Simulation summary

## orthorhombic SrMg2CrN4 (space group Pmn2_1)
r2SCAN with spin–orbit coupling results
Sa (undoped, 900 K): 198 μV K⁻¹
undoped b-axis Seebeck coefficient at 900 K: 446 μV K⁻¹
Seebeck coefficient Sc of the undoped material at 900 K: 45 μV K⁻¹

## monoclinic KSbB2O6 (space group Cc)
r²SCAN results
mean atomic volume: 12 Å3/atom
expt.: volume = 12.15 Å³/atom (293 K, diffraction)

## h-ZrRuP (space group P-62m)
r²SCAN results
elastic modulus c11: 351 GPa
elastic modulus c12: 150 GPa
elastic modulus c13: 171 GPa
elastic modulus c33: 328 GPa
elastic modulus c44: 99.4 GPa

## rhombohedral Rb2NpTa3O12 (space group R-3m)
r²SCAN results
energy above the convex hull: 33 meV/atom
atomization energy per atom: 6.41 eV per atom
ρ_calc: 6.42 g/cc
heat of formation with spin-orbit effects included: -2.887 eV per atom

## rhombohedral zinc monosulfide (ZnS) (space group R3m), +3% isotropic strain within the (0001) plane
LDA results
E(ε) − E(0): 17.15 meV/atom
⟨σ∥⟩ (tension positive): 4.718 GPa

## orthorhombic NbVZr2Ti4As4 (space group Amm2)
MACE-MPA-0 (machine-learned potential) results
mean atomic volume: 17 Å3/atom

## NdAu2Al2 (space group P4/nmm)
r²SCAN results
CIE L*: 75
CIELAB a*: 6
b*: 7
chroma (C*ab): 9

## orthorhombic Hf3Nb3N4O6 (space group Amm2)
r²SCAN results
mean atomic volume: 13 Å3/atom

## Pmc21 ScAlN2(100) [wurtzite (11-20)] on Pnma SrZnO2(001)
r2SCAN+rVV10 with HSE06 band edges results
VBO (ScAlN2 relative to SrZnO2): 1.69 eV
CBO (ScAlN2 relative to SrZnO2): 2.04 eV

## hcp Dy (space group P63/mmc), (10-10) surface, ending in Dy over Dy
r²SCAN results
vacuum work function: 3.3 eV
expt.: Dy (A3 (hcp), P63/mmc): work function = 3.09 eV (thermionic)

## rhombohedral Zr2Ir3Ge (space group R-3m)
r²SCAN results
Drude plasma energy ħΩ_p: 4.45 eV
Fermi-surface rms average of vF: 5.25 ×10⁵ m/s
figure of merit ρ0λ: 13.6 ×10⁻¹⁶ Ω m²
min. plasma freq.: 3.77 eV
maximum Drude plasma frequency: 5.57 eV
resistivity scaling figure of merit ρλ for the best axis: 9.71 ×10⁻¹⁶ Ω m²

## orthorhombic Ta2NbWB4 (space group Amm2)
r²SCAN results
unscreened free-carrier plasma energy ħω_p: 5.44 eV
minimum unscreened ħω_p over polarizations: 4.76 eV
plasmonic figure of merit −ε′/ε″ at 633 nm: 0.06
solar absorptance at zero transmittance: 41 %
visible transmittance T_vis at a film thickness of 10 nm: 23 %
mean interband ε″ (800–2500 nm): 31

## orthorhombic Pd3Te2(010) on tetragonal ZrO2(100), lattice match 2
r2SCAN+rVV10 results
smallest cross-interface atomic separation: 2.34 Å
interface dipole Δ: 0.676 eV

## Ca3Zn2Sn4 (space group C2/m)
r²SCAN results
mean atomic volume: 26 Å3/atom

## tetragonal YOs2Si2 (space group I4/mmm)
r²SCAN results
mean on-site force constant Φii of Y: 92 N/m
mean on-site force constant Φii of Os: 291 N/m
mean on-site force constant Φii of Si: 232 N/m

## tetragonal VNi (space group P4/mmm), +1% uniaxial strain parallel to [001]
rSCAN results
density of electronic states g(E) within roughly 0.2 eV on either side of the Fermi level: 0.872 states/eV per atom
mean magnitude of the group velocity on the Fermi surface: 3.763 10⁵ m/s

## orthorhombic strontium tin oxide (SrSnO3) (space group Cmcm), Al incorporated on the Sn sublattice
HSE results
(0/2+) CTL above the VBM: 0.95 eV
(0/2+) CTL below the CBM: 3.18 eV
(-/0) CTL above the VBM: 1.29 eV
(-/0) CTL below the CBM: 2.83 eV

## trigonal NaMgRuCl6 (space group P-31c)
r²SCAN results
EFG Vzz (Cl): 14.0 ×10²¹ V/m²
η of the EFG at Cl: 0.67
Cl quadrupolar coupling magnitude: 27.7 MHz
highest ν_NQR(Cl): 14.9 MHz

## cubic Tl2ReBr6 (space group Fm-3m)
r2SCAN+rVV10 results
average partial charge on thallium by Bader partitioning: 0.75 e
average partial charge on rhenium by Bader partitioning: 1.48 e
average partial charge on bromine by Bader partitioning: -0.50 e

## monoclinic CrWB8 (space group P2/m), 1:1 superlattice
r2SCAN+rVV10 results
remark: doubtful: it includes the strain energy of another functional's geometry
heat of formation: -0.2 eV per atom

## monoclinic Tl2InPaS4 (space group P2/m)
r2SCAN+rVV10 results
energy above the convex hull: 81 meV/atom
atomization energy per atom: 4.32 eV per atom
ρ_calc: 6.66 g/cc
heat of formation with spin-orbit effects included: -0.972 eV per atom

## B2 YbZn (space group Pm-3m), (110) surface, ending in YbZn over YbZn
r²SCAN results
surface energy per unit area: 1.0 J/m^2

## cubic perovskite potassium trifluoromanganate (space group Pm-3m)
revTPSS results
lattice parameter a: 4.205 Å
expt.: a = 4.189 Å (cubic perovskite, 298 K)

## tetragonal KTbTe4 (space group P4/nbm)
r2SCAN+rVV10 results
ab-plane effective electron mass: 0.40 m0
effective mass of electrons along the crystallographic c axis: 7.2 m0

## triclinic CsYIn2I5Br (space group P1)
GGA-PBEsol results
remark: doubtful
CBM effective mass: 1.89 m0

## triclinic C2F6O3 (space group P-1), under 4.5 GPa pressure
rVV10 results
mean atomic volume: 10 Å3/atom
expt.: C2F6O3 (P-1) at ambient pressure: volume = 12.73 Å³/atom (diffraction)

## BiAl5Si2Te4 (space group C2/m), element: Te
r2SCAN+D4 results
Te vacancy formation energy E_vac at the surface: 2.51 eV

## cubic NbFeSn (space group F-43m)
r²SCAN results
B0: 131 GPa

## orthorhombic BIT (space group Aea2)
r²SCAN results
remark: has imaginary modes; without LO-TO splitting
ω_max(Γ): 847 cm-1

## hexagonal WRh3 (space group P6_3/mmc)
HSE results
density of electronic states g(E) within roughly 0.4 eV on either side of the Fermi level: 0.537 states/eV per atom
highest Γ-point phonon frequency of the simulation cell: 251.7 cm-1

## rhombohedral V3W3Al2 (space group R32)
r²SCAN results
elastic modulus c11: 340 GPa
elastic modulus c12: 141 GPa
elastic modulus c13: 160 GPa
elastic modulus c33: 348 GPa
elastic modulus c44: 106 GPa
elastic modulus c14: 31.6 GPa

## ScCoAl (space group Pnma)
r²SCAN results
bulk resistivity times mean free path along the axis where the product is largest: 26.7 ×10⁻¹⁶ Ω m²